DFT results

When orthorhombic CaNi4O6 in Cmcm, orthorhombic is calculated with PBEsol+DMFT at 600 K, the magnetic-ion contribution to the states at the poorer edge of the DMFT gap (0 if there is no gap or a wide band sets it) is 0.00 %.
We ran evGW0 from r²SCAN on tetragonal Tl4PbTe3 in I4/mcm, tetragonal and found that its evGW0 direct band gap is 0.59 eV. When it is measured, the band gap is 0.19 eV (tetragonal, single crystal, ellipsometry / UV-vis diffuse reflectance).
We ran PBEsol+D3(BJ) on rhombohedral magnesium dibromide (MgBr2) in R-3m, rhombohedral and found that its min. optical phonon freq. at Γ (imag. as negative) is 97.06 cm⁻¹.
We ran DFT-HSE06 on β′-molybdic anhydride in P21/c, monoclinic and found that its HSE06 minimum same-k energy spacing from the lowest conduction band to the next near the conduction band minimum (up to 5 eV) is 0.00 eV.
When amorphous aluminum yttrium silicon hafnium oxynitride (Y/(Al+Y+Si+Hf) = 0.21, Si/(Al+Y+Si+Hf) = 0.2, Hf/(Al+Y+Si+Hf) = 0.19, N/(N+O) = 0.14) is calculated with r²SCAN+rVV10 (remark: a learned potential made the glass), the material density is 4.904 g/cc, the elastic modulus is 130.568 GPa, the mean cation coordination number is 5.082, the mean bond distance is 1.993 angstrom and the energy of formation is -3.102 eV per atom.
When orthorhombic TaZnGaAl in Pmmm, orthorhombic is calculated with DFT-r2SCAN, the total magnetic moment per atom is 0.0 Bohr magnetons per atom.
We ran r²SCAN+rVV10 on monoclinic K3Ho2ErSe6 in C2/m, monoclinic and found that its a-axis electron effective mass is 0.45 m_0, its me* along b is 0.45 m_0 and its electron effective mass perpendicular to the ab plane is 0.71 m_0.
When rhombohedral InB6Sb7 in R3, rhombohedral is calculated with HSEsol, the calculated lowest direct band-gap energy E_dir is 2.172 eV and the mh* (harmonic average over directions) is 0.198 m_0.
When ordered inverse spinel Mg2MnO4 is calculated with r²SCAN+U, the vibrational contribution to the free energy at 50 K is 79 meV/atom, the vibrational contribution to the free energy at 100 K is 78 meV/atom, the vibrational contribution to the free energy at 200 K is 74 meV/atom, the vibrational contribution to the free energy at 298 K is 63 meV/atom, the vibrational contribution to the free energy at 600 K is -3 meV/atom and the vibrational contribution to the free energy at 1000 K is -145 meV/atom.
When rhombohedral Mg2AlB6 in R-3m, rhombohedral is calculated with DFT-r2SCAN, the enthalpy of formation is -0.2 eV per atom.
When LaRh2Ga3 in Cmcm is calculated with DFT-r2SCAN, the Drude plasma frequency is 3.95 eV, the root-mean-square Fermi velocity is 4.77 ×10⁵ m/s, the ρ0λ product is 15.9 ×10⁻¹⁶ Ω m², the ωp,min is 3.62 eV, the highest plasma frequency ωp in any direction is 4.39 eV and the product of bulk resistivity and mean free path (ρ0λ) along the optimal axis is 13.3 ×10⁻¹⁶ Ω m².
We ran r²SCAN+rVV10 on triclinic Ag3Cl5F in P-1, triclinic and found that its calculated minimum vertical gap between the valence and conduction bands is 0.28 eV.